Crystal, Space group, Case, Functional, Remark, Result, measured
trigonal BaTiNb2O8, #164, -, optB88-vdW+U, -, theoretical smallest direct gap 3.236 eV, -
rhombohedral Ca2BiI, #166, -, GW (G₀W₀@HSE06), -, theoretical smallest direct gap 2.021 eV, -
orthorhombic carbon dioxide, #60, pressure: 3 GPa, evGW0@r2SCAN, -, theoretical smallest direct gap 10.97 eV, -
rhombohedral ordered CdS0.2Se0.6Te0.2, #160, -, HSEsol, -, theoretical smallest direct gap 0.746 eV, -
monoclinic ordered Zn0.6Cd0.2Hg0.2Se0.2Te0.8, #6, +3% strain applied along the [010] axis, DFT (r2SCAN), -, theoretical smallest direct gap 0.314 eV, -
half-Heusler TiPtGe, F-43m, -1.5% biaxial strain in the (110) plane, DSH+SOC, -, theoretical smallest direct gap 2.296 eV, -
SrNiSeO6, P312, -, revTPSS, -, theoretical smallest direct gap 1.360 eV, -
rhombohedral Ba3P2Se8, #166, -, MN12-SX, -, theoretical smallest direct gap 1.675 eV, -
monoclinic ordered Ga0.5Al2.5P2N, #8, -, DFT (r2SCAN), -, theoretical smallest direct gap 0.663 eV, -
layered perovskite strontium orthotitanate, -, under +3.6% shear between [110] and [001], DD-r2SCANH, -, theoretical smallest direct gap 4.413 eV, -
trigonal BaMg5P4, #164, -, r2SCAN+SOC, -, theoretical smallest direct gap 1.866 eV, -
hexagonal germanium carbide, #194, "-3.6% [0001] uniaxial strain, lateral dimensions fixed", GW (G₀W₀@HSE06), -, theoretical smallest direct gap 0.885 eV, -
triclinic CuAg3Zn2Si2S8, #1, -2% strain applied along the [010] axis, B1WC, -, theoretical smallest direct gap 2.444 eV, -
rhombohedral ordered Ge0.125Si0.875C, #160, -, LC-ωPBE+SOC, -, theoretical smallest direct gap 9.005 eV, -
monoclinic Sr3MoO6, #12, -2.25% strain applied along the [010] axis, GW (G₀W₀@r2SCAN), -, theoretical smallest direct gap 4.181 eV, -
InGa3Te2S2, P3m1, -, HSE12s, -, theoretical smallest direct gap 0.653 eV, -
orthorhombic MgNb2S4, #58, -, MN15, -, theoretical smallest direct gap 2.962 eV, -
In2GaAlP4, P3m1, -, GW (G₀W₀@PBE), -, theoretical smallest direct gap 1.572 eV, -
A-type lutetium oxide, -, -, hybrid DFT (HSE06), -, theoretical smallest direct gap 5.594 eV, Lu2O3 (Ia-3): band gap = 5.5 eV (optical edge)
tetragonal NaPtPS4, #140, pressure: 0.5 GPa, hybrid DFT (HSE06), -, theoretical smallest direct gap 2.859 eV, -
tetragonal Cs2MgI2Cl2, #139, -0.75% strain applied along the [100] axis, hybrid DFT (HSE06), -, "theoretical smallest direct gap 4.491 eV; energy relative to the unstrained cell 0.115 meV/atom; uniaxial stress, positive in tension -0.132 GPa", -
BeSe2, Pnnm, -, CAM-B3LYP, -, theoretical smallest direct gap 4.211 eV, -
BeZn2Ge3As6, C2, -, hybrid DFT (HSE06), doubtful, theoretical smallest direct gap 0.536 eV, -
cubic Ge2SiN4, #227, -1.5% (001) biaxial strain, DFT (LDA), -, theoretical smallest direct gap 1.665 eV, -